Simulation summary

r2SCAN meta-GGA run on In1 Na1 S2 (R-3m, no. 166) finished: gap slope with pressure = 14.9 meV/GPa, calculated gap slope with log volume = -0.77 eV, calculated least direct gap slope with log volume = -1.24 eV, hydrostatic bulk modulus = 51.8 GPa
r2SCAN+rVV10 run on C4H3KO4 (Pbcm, no. 57) finished: gap slope with pressure = -12.8 meV/GPa, calculated gap slope with log volume = 0.29 eV, calculated least direct gap slope with log volume = 0.14 eV, hydrostatic bulk modulus = 22.8 GPa
r2SCAN meta-GGA run on lithium azide (C2/m, no. 12) finished: gap slope with pressure = 10.8 meV/GPa, calculated gap slope with log volume = -0.38 eV, calculated least direct gap slope with log volume = 0.05 eV, hydrostatic bulk modulus = 34.8 GPa; vs lab value: bulk modulus = 19.1 GPa (equation of state)
r2SCAN meta-GGA run on LiH2C5O4 (P-1, no. 2) finished: gap slope with pressure = -168 meV/GPa, calculated gap slope with log volume = 1.98 eV, calculated least direct gap slope with log volume = 1.52 eV, hydrostatic bulk modulus = 11.8 GPa
r2SCAN+rVV10 run on cotunnite-type lead bromide (Pnma, no. 62) finished: gap slope with pressure = 26.8 meV/GPa, calculated gap slope with log volume = -0.71 eV, calculated least direct gap slope with log volume = -0.78 eV, hydrostatic bulk modulus = 26.5 GPa
r2SCAN+rVV10 run on As3 Sb1 Te6 (P2_1/m, no. 11) finished: gap slope with pressure = -15.2 meV/GPa, calculated gap slope with log volume = 0.34 eV, calculated least direct gap slope with log volume = 0.58 eV, hydrostatic bulk modulus = 22.5 GPa
r2SCAN meta-GGA run on Cd1 Ge1 In2 N4 (I-42m, no. 121) finished: gap slope with pressure = 25.2 meV/GPa, calculated gap slope with log volume = -3.78 eV, calculated least direct gap slope with log volume = -3.78 eV, hydrostatic bulk modulus = 150 GPa
r2SCAN meta-GGA run on CuAuF5 (P-1) finished: gap slope with pressure = 14.7 meV/GPa, calculated gap slope with log volume = -0.46 eV, calculated least direct gap slope with log volume = 0.28 eV, log moment slope with log volume = -0.06, hydrostatic bulk modulus = 31.6 GPa
r2SCAN meta-GGA run on NbV2Se4 (C2/m) finished: gap slope with pressure = -15.2 meV/GPa, calculated gap slope with log volume = 1.08 eV, calculated least direct gap slope with log volume = 0.84 eV, log moment slope with log volume = 0.72, hydrostatic bulk modulus = 71.0 GPa
r2SCAN+rVV10 run on Ca(N3)2·2H2O (P21/c) finished: gap slope with pressure = 5.3 meV/GPa, calculated gap slope with log volume = -0.22 eV, calculated least direct gap slope with log volume = -0.37 eV, hydrostatic bulk modulus = 40.9 GPa
r2SCAN meta-GGA run on YAg2ScS4 (P2/m) finished: gap slope with pressure = 5.6 meV/GPa, calculated gap slope with log volume = -0.37 eV, calculated least direct gap slope with log volume = -0.35 eV, hydrostatic bulk modulus = 66.4 GPa
r2SCAN+rVV10 run on Ag2 Cd1 P2 S6 (C2/c, no. 15) finished: gap slope with pressure = 39.3 meV/GPa, calculated gap slope with log volume = -1.36 eV, calculated least direct gap slope with log volume = -1.36 eV, hydrostatic bulk modulus = 34.5 GPa